First-principles data

## α-UO3 (10-10) surface in P-3m1
r2SCAN results
surface IP: 7.88 eV

## cubic SrHfO3 (110) surface, top layer half a layer of O, then SrHfO, from the bulk band edges
HSE06 results
surface IP: 6.97 eV

## Cu2HgSiTe3S in Cm, (010) surface, ending in CuTe over HgSiTeS, from the bulk band edges
HSE06 results
surface IP: 5.54 eV

## ordered Sn0.5Ge0.5Te (0001) surface in R-3m, top layer half a layer of Ge, then Te, from the bulk band edges
r2SCAN+rVV10 results
surface IP: 4.21 eV

## Cu2GaAlSe4 (101) surface in I-4, top layer Se, then Al, Se and Ga, from the bulk band edges
HSE06 results
surface IP: 5.87 eV

## Cs2PdBi2 in Cmcm, (130) surface, ending in Cs over half a plane of Bi and Cs, from the bulk band edges
HSE06 results
surface IP: 2.86 eV

## Hf2Pt2InSb in I-42d, (001) surface, ending in 2 Pt over Hf2InSb, from the bulk band edges
HSE06 results
surface IP: 4.95 eV

## monoclinic LaTaO4 (100) surface in P21/c, top layer O, then LaO, from the bulk band edges
r2SCAN results
surface IP: 6.23 eV

## weberite-type Pr3NbO7 (101) surface, top layer half a layer of O, then O and O, from the bulk band edges
r2SCAN results
remark: 4f levels left out
surface IP: 6.28 eV

## spinel Sn3N4 (111) surface, top layer half a layer of Sn, then Sn and 3 N, from the bulk band edges
HSE06 results
surface IP: 6.04 eV
experimental value: Sn3N4 (Fd-3m): surface ionisation energy = 5.9 eV (film)

## AgAlSeS in I212121, (011) surface, ending in Ag over Se, from the bulk band edges
r2SCAN results
surface IP: 5.89 eV

## ScRhO3 (010) surface in P21/c, top layer half a layer of O, then O and 2 Rh, from the bulk band edges
r2SCAN results
surface IP: 5.47 eV

## NiO2, sheet, 2L, parallel, top-layer O over bottom-layer Ni
TASK results
IP: 8.51 eV

## Ba2Si (001) surface in Pnma, top layer Ba, then Si, from the bulk band edges
HSE06 results
surface IP: 1.93 eV

## ilmenite-type CaSnO3 (11-20) surface, 5.5 Å thick film
HSE06 results
surface IP: 6.99 eV
experimental value: CaSnO3 (Pnma): surface ionisation energy = 8.207 eV (film, 17 nm, in situ UPS)

## pyrite-type GeN2 (210) surface in Pa-3, top layer half a layer of N, then half a layer of Ge, half a layer of N and N, from the bulk band edges
r2SCAN results
surface IP: 5.88 eV